According to r2SCAN+rVV10, BaAuH (P4/nmm) has a ρ of 7.84 g cm⁻³, a signed distance to the hull of all other phases (positive above) of 116 meV per atom and an atomisation energy per atom of 3.39 eV/atom. At the DFT-r2SCAN level, CeRu3C (Pm-3m) shows a ρ of 10.53 g cm⁻³, an atomisation energy per atom of 6.35 eV/atom and a D(EF) of 0.38 per eV per atom. According to derived from a calculation of effective masses (r2SCAN on HSE06+D3's structure, without spin-orbit coupling), GaSeBr (Pnma) has an average in-plane electron effective mass (r2SCAN) of 0.29 m0. According to DFT-r2SCAN, rock-salt ZrN (Fm-3m) (+2.4% biaxial strain in the (001) plane) has a DOS near EF (about ±0.2 eV) of 0.333 states/eV per atom, an average vF of 10.07 10⁵ m/s, a direction-averaged Drude plasma frequency of 8.621 eV, an unscreened plasma energy in the basal plane of 8.493 eV, a Drude plasma frequency for light polarized along c of 8.872 eV and a direction-averaged ρλ of 6.946 10⁻¹⁶ Ω m². Experimentally, ZrN (Fm-3m) has a plasma energy of 7.66 eV (film, 295 K, Drude-Lorentz fit to published optical spectra), a plasma energy of 8.07 eV (at room temperature, by spectroscopic ellipsometry, on an epitaxial film) and a plasma energy of 8.08 eV (film, Drude-Lorentz fit to a published dielectric function). At the DFT-PBEsol level, YLuSi2O7 (C2) (at 6 GPa) shows a static dielectric constant ε0 of 9. At the DFT-PBE level, Fe2CrO6 (I4122) shows a ρ of 1.34 g cm⁻³, a signed distance to the hull of all other phases (positive above) of 15 meV per atom and an atomisation energy per atom of 5.07 eV/atom. At the r2SCAN+rVV10 level, SrEu2HgSe4 (Cmmm) shows an atomic volume of 28 Å^3/atom. At the DFT-PBEsol level, TaW2 (I4/mmm) shows a C13 of 190.2 GPa, a C33 of 455.5 GPa, a C44 of 122.0 GPa, a direction-averaged Drude plasma frequency of 6.916 eV, an unscreened plasma energy in the basal plane of 7.102 eV and a Drude plasma frequency for light polarized along c of 6.530 eV. According to DFT-r2SCAN, D022 titanium trialuminide (+1.6% uniaxial strain along [001]) has an atomic volume of 16 Å^3/atom. At the r2SCAN+U level, manganese dioxide (P2/m) shows a formation energy per atom of -1.8 eV/atom. Experiment gives MnO2 (pyrolusite, P42/mnm) a formation enthalpy of -124.2 kcal/mol, or -1.795 eV/atom (298 K). According to PET-OMAD-S (machine-learned potential), zinc-blende CdTe (F-43m) (+1.2% biaxial strain in the (001) plane) has an atomic volume of 35 Å^3/atom. Experiment gives unstrained CdTe (F-43m) a volume of 34.01 Å³/atom (diffraction). At the DFT-HSE06 level, CuAu-ordered InAlAs2 shows a computed direct band gap of 1.46 eV, a ρ of 4.75 g cm⁻³ and a signed distance to the hull of all other phases (positive above) of 14 meV per atom. At the DFT-r2SCAN level, NaCeTe2 (I41/amd) shows a site magnetic moment (max.) of 1.04 μB. At the PET-OMAD-S (machine-learned potential) level, lithium oxide (Fm-3m) shows a bulk modulus B0 of 79 GPa. In experiments on Li2O (Fm-3m), the bulk modulus is 89 GPa (room temperature or extrapolated to static limit). At the DFT-PBEsol level, Ga2BAl3As6 (P31m) shows an atomic volume of 21 Å^3/atom. At the r2SCAN+U level, CuVF6 (P4/mmm) shows a site magnetic moment (max.) of 0.79 μB, a saturation magnetization of 0.00 T, an absolute DOS spin polarization at EF of 0.0 % and an energetic preference for ferromagnetism over the lowest-lying alternative ordering of -61 meV per magnetic atom. According to DFT-r2SCAN, potassium cuprate(III) (Cmcm) has a formation energy per atom of -1.1 eV/atom. According to DFT-r2SCAN, FeO(SO4) (P4/n) has a site magnetic moment (max.) of 2.85 μB, a saturation magnetization of 0.00 T, an absolute DOS spin polarization at EF of 0.0 % and an energetic preference for ferromagnetism over the lowest-lying alternative ordering of -5 meV per magnetic atom. At the DFT-PBE level, CaPb3 (Pm-3m) (remark: doubtful: the cell and its end members may not have kept one structure) shows an enthalpy of mixing ΔH_mix with respect to pure Fm-3m calcium and Fm-3m lead of -328.1 meV per atom. According to vdW-DF, rock-salt calcium telluride (Fm-3m) (-3% biaxial strain in the (111) plane) has an atomic volume of 33 Å^3/atom. As measured, unstrained CaTe (Fm-3m) has a volume of 31.93 Å³/atom (diffraction). At the VASP (PBE+U) level, Ag(100)|NiO|NiO|ZnO at +0.7% strain shows a Φ of 3.47 eV, an ordering energy E_order of 46.3 meV and a W_sep of 0.472 J m-2. At the DFT-r2SCAN level, SrPdGe3 (I4mm) shows a logarithmic average phonon frequency ω_log in r2SCAN of 13.2 meV, a r2SCAN London penetration depth λL in the clean limit of 46 nm, a ξ0 (clean limit, r2SCAN) of 611 nm, a relative width of the superconducting gap distribution on the Fermi surface (r2SCAN functional) of 33 % and a r2SCAN product λ⟨ω²⟩ of EPC constant and mean square phonon frequency of 128 meV². At the DFT-r2SCAN level, zinc aluminum selenide (I-4) shows a ρ of 4.27 g cm⁻³, a signed distance to the hull of all other phases (positive above) of -30 meV per atom and an atomisation energy per atom of 3.67 eV/atom. In the lab, it shows a density of 4.37 g/cm³ (direct experimental density, not x-ray). According to DFT-PBEsol, beta1-trinickel silicide has an average vF of 1.663 10⁵ m/s, a direction-averaged Drude plasma frequency of 1.845 eV and a direction-averaged ρλ of 24.23 10⁻¹⁶ Ω m². At the DFT-r2SCAN level, fluorite-type AuGa2 shows a formation energy per atom of -0.2 eV/atom. At the PBEsol+U level, Sr2TiGeO6 (Fm-3m) (remark: doubtful) shows a hole effective mass (harmonic mean over directions) of 1.049 m0. At the G0W0 from r2SCAN (with r2SCAN's spin-orbit coupling added) level, cotunnite strontium fluoride shows a computed minimum direct band gap (G0W0+SOC) of 11.32 eV and a computed G₀W₀+SOC gap difference Eg(direct) − Eg(fundamental) of 0.00 eV. At the DFT-HSE06 level, BaGaBi (P-3m1) shows a computed band-gap energy of 0.0 eV. According to DFT-r2SCAN, NdNi2As2 (P4/nmm) has an atomic volume of 16 Å^3/atom. When it is measured, the volume is 16.15 Å³/atom (diffraction). According to DFT-PBE, InBN2 (P-4m2) (-3% biaxial strain in the (001) plane, other dimensions held) has a computed min. direct gap of 0.895 eV. According to r2SCAN+rVV10, Ca2Mn2(CN2)N2 (R-3m) has a formation energy per atom of -0.9 eV/atom. At the DFT-r2SCAN level, Pb2GaOsO6 (C2/m) shows a site magnetic moment (max.) of 1.30 μB, a saturation magnetization of 0.00 T and an energetic preference for ferromagnetism over the lowest-lying alternative ordering of -55 meV per magnetic atom.